Simulation summary

At the HSE06 level, InTlThF6 (No. 174) (+1.5% (0001) biaxial strain) shows an average volume per atom of 18.3 Å^3/atom.
At the r2SCAN level, WTa4Si3 (No. 140) shows an average volume per atom of 15.5 Å^3/atom.
According to SevenNet-0 (machine-learned potential), RuHfK2O6 (No. 225) has an average volume per atom of 13.1 Å^3/atom.
According to r2SCAN, Zn2Co3La8 (No. 10) has an average volume per atom of 29.3 Å^3/atom.
At the PET-OMat-S (machine-learned potential) level, YCuP2 (I-4m2) shows an average volume per atom of 17.8 Å^3/atom. Measurements on YCuP2 (Cmme) find a volume of 17.13 Å³/atom (diffraction).
According to r2SCAN, RuLa3Sr (No. 65) has an average volume per atom of 38.0 Å^3/atom.
According to r2SCAN+D3(BJ), Re3TiS4Se4 (No. 156) has an average volume per atom of 19.5 Å^3/atom.
According to SevenNet-0 (machine-learned potential), Zr2Ba2S5 (No. 123) has an average volume per atom of 26.4 Å^3/atom.
At the r2SCAN+SOC level, Nb3TaHf4N4 (No. 107) shows an average volume per atom of 14.1 Å^3/atom.
According to r2SCAN, Pb2SiS4 (No. 11) has an average volume per atom of 25.0 Å^3/atom. As measured, Pb2SiS4 (P21/c) has a volume of 24.43 Å³/atom (diffraction).
According to r2SCAN+rVV10, Mn2BaTe6 (No. 139) has an average volume per atom of 34.8 Å^3/atom.
According to PET-MAD-S 1.6 (machine-learned potential), W2MoNb (No. 123) has an average volume per atom of 16.4 Å^3/atom.